Q: What does r2SCAN+rVV10 give for C6H4O4N2·H2O in P-1, #2?
A: The heat of formation is -0.54 eV per atom.

Task: estimate the DFT-r2SCAN result for In3GaO6 in R-3 (at 300 K).
Answer: median mean free path Λ of thermal energy carriers 110 nm, median v_g (heat carriers) 3.1 km s⁻¹ and median lifetime of the phonons responsible for heat conduction 29 ps

Q: What does DFT-r2SCAN give for Ag3Au in I4/mmm?
A: The nearest-neighbour Ag–Ag distance is 2.90 angstrom and the first-neighbor distance r(Ag–Au) is 2.90 angstrom.

Task: estimate the DFT-HSE06 result for the (11-20) surface of BaCo2F6 in P-31m (5.3 Å film).
Answer: theoretical bandgap 4.82 eV

Task: estimate the r2SCAN+U result for RhCrZnO4 in Imma, #74 (300 K).
Answer: lattice thermal conductivity (k_L) 50 W m-1 K-1, isotopically pure lattice thermal conductivity 51 W m-1 K-1, κ_ph with boundary scattering for 100 nm grains 17 W m-1 K-1, phonon thermal diffusivity D_ph 17 mm²/s, heat capacity at constant volume (C_v) 2.85 MJ/(m³ K) and heat-capacity-weighted anharmonic phonon linewidth as a percentage of frequency 0.43

Q: What does DFT-r2SCAN give for FrOs2O6 in Fd-3m?
A: The orbital-resolved DOS at E_F for Os 5d (eV⁻¹ per Os atom) is 0.61 and the orbital-resolved DOS at E_F for O 2p (eV⁻¹ per O atom) is 0.19.

Q: What does r2SCAN+rVV10 with HSE06 band edges give for Cu3Sn (021)/strontium selenide (100) (remark: this method failed a lab check: a barrier's change between two metals on one substrate)?
A: The electron Schottky barrier is 1.10 eV and the hole Schottky barrier is 1.84 eV.

Q: What does r2SCAN+U+rVV10 give for K2AgFeCl6 in P21/c?
A: The hole effective mass along b is 0.64 m_0 and the hole eff. mass (a direction) is 0.74 m_0.

Q: What does DFT-r2SCAN give for La4NS3Cl3 in P6_3mc, #186?
A: The largest longitudinal piezoelectric stress constant is 0.34 C m⁻², the max. longitudinal piezo coefficient d is 4.3 pC/N, the maximum shear piezoelectric coefficient d is 8.2 pC/N, the absolute value of the hydrostatic piezoelectric modulus d_h is 0.4 pC/N, the highest longitudinal piezoelectric coefficient g is 25.3 mV m/N and the maximum piezoelectric coupling k² for the thickness mode is 0.6 %.

Q: What does DFT-r2SCAN give for AlPt3Ca2Ge4 in P-4m2, #115?
A: The imaginary dielectric function ε_2 (interband only) at 0.5 eV is 79, the imaginary dielectric function ε_2 (interband only) at 0.75 eV is 40, the imaginary dielectric function ε_2 (interband only) at 1 eV is 23, the imaginary dielectric function ε_2 (interband only) at 1.25 eV is 15, the imaginary dielectric function ε_2 (interband only) at 1.5 eV is 15 and the imaginary dielectric function ε_2 (interband only) at 2 eV is 9.8.

Q: What does HISS+SOC give for the (11-20) surface of Cd2MgS2Te in P3m1, #156 (4.2 Å slab)?
A: The E_vac − E_CBM is 3.12 eV.

Q: What does DFT-r2SCAN give for Ir2CaSi2 in I4/mmm, #139?
A: The orbital-resolved DOS at E_F for Ca 3d (eV⁻¹ per Ca atom) is 0.21, the orbital-resolved DOS at E_F for Ir 5d (eV⁻¹ per Ir atom) is 0.21 and the orbital-resolved DOS at E_F for Si 3p (eV⁻¹ per Si atom) is 0.17.

Task: estimate the r2SCAN+rVV10 result for AlSbSe4 in C2/m, #12.
Answer: volume per atom 24.5 Å3/atom

Task: estimate the r2SCAN with spin–orbit coupling result for holes in ZrSeS in P3m1 (remark: The undoped crystal's own electrons and holes change the coefficient by 10 μV/K or more up to 10¹⁹ per cm³ at 900 K, and the second set's often at heavier doping and lower temperature too. Those values hang on the gap, and on giving electrons and holes the same relaxation time. r2SCAN usually makes a gap too narrow. HSE06 gives these bands a gap of 1.19 eV).
Answer: Seebeck coefficient (1e+18 cm⁻³ doping, 600 K) 607 uV/K, Seebeck coefficient (1e+19 cm⁻³ doping, 600 K) 414 uV/K, Seebeck coefficient (1e+20 cm⁻³ doping, 600 K) 229 uV/K and Seebeck coefficient (1e+21 cm⁻³ doping, 600 K) 84 uV/K

Task: estimate the DFT-r2SCAN result for ZrFe4In in F-43m.
Answer: μ_Zr -0.69 μB, μ_Fe 2.61 μB and μ_In -0.09 μB

Q: What does PET-OMat-S (machine-learned potential) give for CdYAsSe in R3m?
A: The volume per atom is 32.3 Å3/atom.

Task: estimate the r2SCAN+U shifted to the HSE06 gap result for SnTiMn2O6 in R3, #146.
Answer: real part of the refractive index at 589 nm with the electric field perpendicular to c 2.24 and refractive index n_c at 589 nm 2.18

Task: estimate the DFT-r2SCAN result for NiCaPN in P4/nmm, #129.
Answer: mean Bader effective charge Q_B of Ca 1.49 e, mean Bader effective charge Q_B of Ni 0.04 e, mean Bader effective charge Q_B of P 0.50 e and mean Bader effective charge Q_B of N -2.03 e

Task: estimate the Meep, on r2SCAN with the gap of HSE06 result for ordered Sn0.75Ge0.25O in P4mm, #99.
Answer: ER of the wire-grid polarizer (WGP) at 248 nm 38.9 dB and WGP transmission T (λ = 248 nm) 43 %

Task: estimate the PET-OMat-S (machine-learned potential) result for Zr2RhCu3Al2 in P3m1.
Answer: bulk elastic modulus 132 GPa

Q: What does DFT-r2SCAN give for SnIn3 in P4/mmm, #123?
A: The n(In 5s) per atom summed over filled states is 1.4, the occupied In 5s band centre relative to E_F is -4.43 eV, the n(In 5p) per atom summed over filled states is 1.7, the occupied In 5p band centre relative to E_F is -3.83 eV, the n(Sn 5s) per atom summed over filled states is 1.6 and the occupied Sn 5s band centre relative to E_F is -6.49 eV.

Task: estimate the DFT-r2SCAN result for MnCo2Zn in P4/mmm.
Answer: shear modulus G 93.0 GPa, Young's modulus E 230 GPa, Poisson coefficient 0.24, crystallographic density D_x 8.54 g/cc, bulk modulus 145 GPa and A^U 1.1

Q: What does DFT-r2SCAN give for Sc4CuGaO in Cmcm?
A: The L* is 78, the color coordinate a* is 0.00, the yellowness (b*) is 3 and the C* (CIELAB color) is 3.

Q: What does r2SCAN with HSE06 band edges give for substitutional Sr on the Ag site in chalcopyrite AlAgSe2 in I-42d, #122 (in the growth regime where the defect forms most readily) (remark: further charges may be stable)?
A: The ΔH_f (E_F = E_VBM + E_g/2) is 1.40 eV.

In experiments on CuTe2 (Pa-3), the Debye temperature is 210 K (calorimetric, low-temperature specific heat).
Q: What does DFT-r2SCAN give for pyrite CuTe2 (remark: metallic, and in good metals electrons carry most of the heat)?
A: The κ_el at room temperature from the Wiedemann–Franz relation is 10 W m-1 K-1, the B/G is 2.45, the speed of longitudinal sound waves is 3.42 km s⁻¹, the transverse sound velocity is 1.76 km s⁻¹, the average elastic wave velocity v_m is 1.97 km s⁻¹, the Θ_D is 202 K and the minimum lattice thermal conductivity is 0.46 W m-1 K-1.

Task: estimate the DFT-r2SCAN result for the (001) surface of Cs3HSe2O8 in P2_1/m, #11 (O-terminated, with Cs beneath).
Answer: E_surf 0.21 J/m2

Task: estimate the DD-RSH-CAM with spin-orbit coupling result for Ag2TlNa3O6 in C2/m, #12.
Answer: theoretical bandgap 2.72 eV

Task: estimate the DFT-r2SCAN result for ScZrN2 in P4/mmm.
Answer: visible light transmission (VLT) through a 10 nm film 91 %, hyperbolic bandwidth 0.00 eV and average interband contribution to Im(ε) in the 800–2500 nm range 0.74

Q: What does r2SCAN+U+rVV10 shifted to the HSE06 gap give for LiFeBr4 in I-4?
A: The long-wavelength limit of the optical refractive index n_∞ is 1.90, the electronic part of the relative permittivity (ε_el) is 3.60, the index of refraction n for 589 nm light is 2.01, the zero-frequency electronic birefringence Δn(0) is 0.006, the optical anisotropy Δn (589 nm) is 0.010 and the constringence is 8.3.

Q: What does DFT-r2SCAN give for WV6Ge in Pm-3, #200?
A: The N(E_F) is 0.70 per eV per atom.

In the lab, FeCl3 (R-3) shows a density of 2.9 g/cm³ (hexagonal, 298 K).
Task: estimate the r2SCAN+U+rVV10 result for molysite (FeCl3) in R-3, #148.
Answer: shear modulus G 12.0 GPa, Young's modulus E 30.0 GPa, Poisson coefficient 0.25, crystallographic density D_x 2.92 g/cc, bulk modulus 18.1 GPa and A^U 2.4

Task: estimate the r2SCAN shifted to the HSE06 gap result for Ca3Sn2S7 in Pbam.
Answer: refractive index for 589 nm light polarised parallel to the a-axis 2.89, refractive index at 589 nm for light polarized along b 2.79 and refractive index n_c at 589 nm 2.65